We ran DFT (r2SCAN) on monoclinic MoCrAl2Ge2 (C2, no. 5) and found that its largest atomic moment is 2.46 μB, its magnetisation is 0.27 T, its size of the spin polarisation at Fermi level is 100 % and its lead of parallel spins over the best other order is 97 meV per magnetic atom.

We ran r2SCAN+U on orthorhombic Co7O2(AsO6)(AsO4) (Imma, no. 74) and found that its largest atomic moment is 2.59 μB, its magnetisation is 0.00 T and its lead of parallel spins over the best other order is -26 meV per magnetic atom.

We ran DFT (r2SCAN) on monoclinic Mn5Fe2 (C2/c, no. 15) and found that its largest atomic moment is 3.58 μB, its magnetisation is 0.00 T and its size of the spin polarisation at Fermi level is 0.00 %.

We ran DFT (r2SCAN) on orthorhombic perovskite NdRuO3 (remark: 4f moments left out) and found that its largest atomic moment is 0.57 μB, its magnetisation is 0.00 T and its lead of parallel spins over the best other order is -7 meV per magnetic atom.

When monoclinic Nb6V3O11 (Cm, no. 8) is calculated with r2SCAN+U, the largest atomic moment is 2.14 μB, the magnetisation is 0.00 T and the lead of parallel spins over the best other order is -159 meV per magnetic atom.

We ran r2SCAN+U on monoclinic NbVSiO5 (C2/c, no. 15) and found that its largest atomic moment is 2.12 μB, its magnetisation is 0.24 T and its lead of parallel spins over the best other order is 10 meV per magnetic atom.

When monoclinic CdMn15O4F24 (Cm, no. 8) is calculated with r2SCAN+U, the largest atomic moment is 4.19 μB, the magnetisation is 0.00 T and the lead of parallel spins over the best other order is -23 meV per magnetic atom.

When tetragonal Ba3Mo2O7 (I4/mmm, no. 139) is calculated with r2SCAN+U (remark: the magnetic order is undecided), the largest atomic moment is 1.06 μB and the magnetisation is 0.00 T.

We ran r2SCAN+rVV10 on trigonal NiScSe (P-3m1, no. 164) (remark: the magnetic order is undecided) and found that its largest atomic moment is 0.55 μB, its magnetisation is 0.00 T, its size of the spin polarisation at Fermi level is 0.00 % and its lead of parallel spins over the best other order is -3 meV per magnetic atom.

We ran DFT-PBEsol on D03 Fe3Ga and found that its largest atomic moment is 2.39 μB, its magnetisation is 1.51 T, its size of the spin polarisation at Fermi level is 43 % and its lead of parallel spins over the best other order is 46 meV per magnetic atom. As measured, it has an ordered moment of 2.5 μB (for Fe).

We ran DFT (r2SCAN) on monoclinic Y6FeNi (P2_1/m, no. 11) and found that its largest atomic moment is 2.42 μB, its magnetisation is 0.00 T, its size of the spin polarisation at Fermi level is 0.00 % and its lead of parallel spins over the best other order is -28 meV per magnetic atom.

When LaVAs2 (P4/nmm) is calculated with DFT (r2SCAN), the largest atomic moment is 1.58 μB, the magnetisation is 0.00 T, the size of the spin polarisation at Fermi level is 0.00 % and the lead of parallel spins over the best other order is -112.4 meV per magnetic atom.

When ScCoBi7 (P3m1) is calculated with r2SCAN+rVV10, the largest atomic moment is 1.57 μB, the magnetisation is 0.00 T, the size of the spin polarisation at Fermi level is 0.00 % and the lead of parallel spins over the best other order is -15 meV per magnetic atom.

We ran DFT (r2SCAN) on orthorhombic SrTiC (Pmmn, no. 59) and found that its largest atomic moment is 0.25 μB, its magnetisation is 0.00 T, its size of the spin polarisation at Fermi level is 0.00 % and its lead of parallel spins over the best other order is -26 meV per magnetic atom.

When tetragonal Ba2CuO2Se (P4/mmm, no. 123) is calculated with DFT (r2SCAN), the largest atomic moment is 0.47 μB, the magnetisation is 0.00 T and the lead of parallel spins over the best other order is -47 meV per magnetic atom.

When tetragonal Ti4CoSb2 (I4/mcm, no. 140) is calculated with r2SCAN+rVV10 (remark: the magnetic order is undecided), the largest atomic moment is 0.32 μB, the magnetisation is 0.00 T, the size of the spin polarisation at Fermi level is 0.00 % and the lead of parallel spins over the best other order is -1 meV per magnetic atom.

When Ni2Ir3TaO12 (Cmmm) is calculated with DFT (r2SCAN), the largest atomic moment is 1.53 μB, the magnetisation is 0.00 T, the size of the spin polarisation at Fermi level is 0.00 % and the lead of parallel spins over the best other order is -58 meV per magnetic atom.

We ran DFT (r2SCAN) on Ag5Mn4Ga5CrTe15 (Cm) (remark: the magnetic order is undecided) and found that its largest atomic moment is 4.36 μB, its magnetisation is 0.05 T, its size of the spin polarisation at Fermi level is 100 % and its lead of parallel spins over the best other order is -34 meV per magnetic atom.

When rhombohedral CrIrO6 (R-3, no. 148) is calculated with DFT (r2SCAN), the largest atomic moment is 0.77 μB, the magnetisation is 0.00 T, the size of the spin polarisation at Fermi level is 0.00 % and the lead of parallel spins over the best other order is -6 meV per magnetic atom.

We ran DFT (r2SCAN) on monoclinic SrIrO3 and found that its largest atomic moment is 0.61 μB, its magnetisation is 0.18 T, its size of the spin polarisation at Fermi level is 79 % and its lead of parallel spins over the best other order is 5 meV per magnetic atom.

We ran DFT (r2SCAN) on Mn2Fe3Ga3 (Cm) and found that its largest atomic moment is 3.52 μB, its magnetisation is 0.00 T, its size of the spin polarisation at Fermi level is 0.00 % and its lead of parallel spins over the best other order is -39 meV per magnetic atom.

When CaBiMn2GaO8 (P21/m) is calculated with r2SCAN+rVV10, the largest atomic moment is 2.45 μB, the magnetisation is 0.00 T and the lead of parallel spins over the best other order is -5 meV per magnetic atom.

When tetragonal Co2Ga3 (I4/mmm, no. 139) is calculated with DFT (LDA) (remark: the magnetic order is undecided), the largest atomic moment is 1.71 μB, the magnetisation is 0.20 T, the size of the spin polarisation at Fermi level is 14 % and the lead of parallel spins over the best other order is 0.0 meV per magnetic atom.

We ran DFT (r2SCAN) on monoclinic Co2IrGe3As3 (Pc, no. 7) (remark: the magnetic order is undecided) and found that its largest atomic moment is 0.75 μB, its magnetisation is 0.00 T, its size of the spin polarisation at Fermi level is 0.00 % and its lead of parallel spins over the best other order is -1 meV per magnetic atom.

When rhombohedral CoPtF6 (R-3, no. 148) is calculated with r2SCAN+U, the largest atomic moment is 2.64 μB, the magnetisation is 0.35 T and the lead of parallel spins over the best other order is 1 meV per magnetic atom.

When triclinic NiV11O18 (P1, no. 1) is calculated with DFT (r2SCAN) (remark: the magnetic order is undecided), the largest atomic moment is 1.51 μB, the magnetisation is 0.74 T, the size of the spin polarisation at Fermi level is 100 % and the lead of parallel spins over the best other order is -18 meV per magnetic atom.

When orthorhombic Ce3Ni6Ga5 (Immm, no. 71) is calculated with DFT (r2SCAN) (remark: the magnetic order is undecided), the largest atomic moment is 0.76 μB, the magnetisation is 0.00 T, the size of the spin polarisation at Fermi level is 0.00 % and the lead of parallel spins over the best other order is -2 meV per magnetic atom.

We ran r2SCAN+U on VO2(M1) (P21/c) and found that its largest atomic moment is 0.78 μB.

We ran r2SCAN+U+rVV10 on Sr2Ti6O13 (C2/m) and found that its largest atomic moment is 0.45 μB, its magnetisation is 0.00 T and its lead of parallel spins over the best other order is -63 meV per magnetic atom.

We ran DFT (r2SCAN) on tetragonal LaV2Cu2 (I4/mmm, no. 139) and found that its largest atomic moment is 1.91 μB, its magnetisation is 0.00 T, its size of the spin polarisation at Fermi level is 0.00 % and its lead of parallel spins over the best other order is -183 meV per magnetic atom.

We ran r2SCAN+U on orthorhombic MnPdO4 (Cmmm, no. 65) and found that its largest atomic moment is 2.53 μB, its magnetisation is 0.00 T, its size of the spin polarisation at Fermi level is 0.00 % and its lead of parallel spins over the best other order is -4 meV per magnetic atom.

We ran DFT (r2SCAN) on Ti3VFe4Co4Si4 (Fm-3m) (remark: the magnetic order is undecided) and found that its largest atomic moment is 1.15 μB, its magnetisation is 0.00 T, its size of the spin polarisation at Fermi level is 0.00 % and its lead of parallel spins over the best other order is -2 meV per magnetic atom.